Computed values

triclinic Pt₃Pd₄P₂ (P1̄) | DFT-r2SCAN | bare conduction-electron plasma energy Ep 3.08 eV | minimum principal-axis bare plasma energy ħω_p,min 2.81 eV | lowest bulk plasmon energy 18.74 eV | plasmonic FOM (−Re ε/Im ε) at 633 nm 0.14 | αs (opaque sample) 42 % | fraction of daylight transmitted by a 10-nm-thick film 26 %
monoclinic TiCr₂Te₄ (C2/m) | r²SCAN+rVV10 | volumetric mass density 6.30 g cm⁻³ | decomposition energy ΔEd (compound minus competing phases) -6 meV per atom | cohesive energy Ec 3.81 eV/atom | N(EF) 0.17 per eV per atom
monoclinic PbNb₂O₆ (lead metaniobate) (C2/m), -1.5% biaxial strain parallel to (001) | DFT-r2SCAN | lowest zone-center optical phonon frequency (negative if imaginary) 53.82 cm⁻¹
hexagonal Ti₆SiBi₂ (P6̄2m) | DFT-r2SCAN | nearest-neighbour bond length d(Ti–Si) 2.50 Å | nearest-neighbour bond length d(Ti–Bi) 2.83 Å
Ba3Bi4O12 (Im-3m) | r²SCAN+rVV10, for the best-conducting or the mean polarisation | lowest plasmon energy for the electric field along the most conductive direction or averaged over directions 1.69 eV
tetragonal Sn₆Ru₄Y (I4̄2m) | DFT-r2SCAN | electronic density of states N(EF) with SO coupling 0.64 per eV per atom
trigonal SnCaTeO₆ (P3̄1c) | DFT-r2SCAN | Fröhlich polaron constant α of conduction electrons 1.84 | electron polaron binding energy 122 meV | polaronic electron mass 0.61 m_e | valence-band Fröhlich constant 5.66 | average LO phonon energy 65 meV
Rb4K2Au4BrCl (Imm2) | PBEsol+D3 (remark: doubtful: the gap is so narrow that the bands may be inverted) | hole effective mass mh* harmonically averaged over directions 0.195 m_e
rhombohedral PbCu₆ (R3̄m) | DFT-PBEsol | average DOS within approximately ±0.2 eV of the Fermi level 0.297 states/eV per atom
Cu2Ga2Se3Te (C2) | DFT-PBEsol | lowest zone-center optical phonon frequency (negative if imaginary) 60.12 cm⁻¹
TiMnRhGe (F-43m) | DFT-HSE06 | lowest zone-center optical phonon frequency (negative if imaginary) 220.6 cm⁻¹
rhombohedral Cu₃AgNi (R3m), (112̄0) surface plane, 7.8 Å thick film | EAM (force field) | specific surface energy 1.42 J/m2
GdO2 (C2/m), N substituting for O (4-fold site), 1 in 16 | PBEsol+SOC (remark: doubtful) | total magnetization of the cell 54.64 μB | max. atomic spin moment ms 6.734 μB | maximum absolute m_orb over all atomic sites 0.016 μB
tetragonal In₃Ni₁₂Fe (P4/mmm) | DFT-r2SCAN | number of electrons in occupied 3d states per Ni atom 8.9 | Ni 3d-band center vs. EF (occupied states) -1.92 eV | number of electrons in occupied 3d states per Fe atom 6.6 | Fe 3d-band center vs. EF (occupied states) -3.61 eV | number of electrons in occupied 5s states per In atom 1.3 | In 5s-band center vs. EF (occupied states) -6.73 eV
monoclinic C₈H₁₃Br₂NO₄ (P2₁) | r²SCAN+rVV10 | DOS effective mass md* of the conduction band 8.3 m_e | effective density of states in the conduction band at 300 K 6e+20 cm⁻³ | spacing of the two lowest CBs 0.00 eV | hole effective mass 13 m_e | hole DOS effective mass 9.4 m_e | effective density of states for holes at T = 300 K 7.2e+20 cm⁻³
monoclinic WMnYNaO₆ (P2₁) | derived from displacements and Berry phases for the dielectric response (r²SCAN+U) | average polar-mode frequency ⟨ω⟩ 221 cm⁻¹
RbScO2 (I-42d) | DFT-HSE06 | volume 19.3 Å3/atom [experiment: RbScO2 (P63/mmc): volume = 14.63 Å³/atom (diffraction)]
Tl2ReF6 (P-3m1) | DFT-r2SCAN | absolute local spin moment on Re including SOC 1.44 μB
NaBS2O8 (P2/c) | DFT-r2SCAN | maximum phonon frequency 1422 cm⁻¹ | frequency of the highest longitudinal optical (LO) mode at the Γ point 1422 cm⁻¹ | average phonon wavenumber 563 cm⁻¹ | Debye temperature θD from the average phonon frequency 1080 K | largest phonon DOS gap 125 cm⁻¹ | zero-point energy (ZPE) 104.7 meV per atom
orthorhombic W₃Ta₁₃ (Amm2) | DFT-r2SCAN | λ at the reflectance dip 570 nm | reflectance at the local minimum of the reflection spectrum 44 %
rhombohedral GaPdRh₂Sc₄ (R3̄m) | DFT-r2SCAN | λ at the reflectance dip 460 nm | reflectance at the local minimum of the reflection spectrum 31 %
Bi2NiSnO6 (P21/c) | r²SCAN+U | theoretical band gap 2.98 eV
orthorhombic Pd₃Ti₂ (Cmcm), at a temperature of 600 K | DFT-r2SCAN | phonon frequency at which cumulative κ_lat reaches 50% of the total 58 cm⁻¹ | phonon frequency at which cumulative κ_lat reaches 90% of the total 211 cm⁻¹
WTeSe/PtSSe vdW heterojunction | r²SCAN+rVV10 | interfacial binding energy (Eb) 16.09 meV/Å^2 | separation between the two sheets 3.491 Å | interlayer dipole step -0.012 eV
I41md NbAs(001) on Pnma NiSi(011), fit 3 | r²SCAN+rVV10 | minimum atom–atom distance between film and substrate 2.37 Å
NbAsTe (Immm) | r²SCAN+rVV10 | compression modulus 101 GPa
trigonal Zn₇CdS₆Se₂ (P3m1) | DFT-PBEsol | static relative permittivity 9.4
orthorhombic In₄PdSr (Cmcm) | DFT-r2SCAN | Bader partial charge averaged over Sr sites 1.34 e | Bader partial charge averaged over Pd sites -1.01 e | Bader partial charge averaged over In sites -0.08 e
wurtzite zinc telluride | DFT-r2SCAN | energy relative to zinc blende 6.41 meV per atom
MgRu2Ga2 (P4/mbm) | DFT-r2SCAN | CIE L* 78 | CIE 1976 a* coordinate 3 | b* value 11 | C* value in CIELAB color space 12
monoclinic Pt₆RuNi (C2/m) | r²SCAN with spin–orbit coupling | magnetic polarization J (spin only) 0.43 T
tetragonal Ga₂AgY₃ (P4/mmm), lattice fixed to that of Sc₃AgGa₂ | DFT-PBEsol | lowest zone-center optical phonon frequency (negative if imaginary) 97.89 cm⁻¹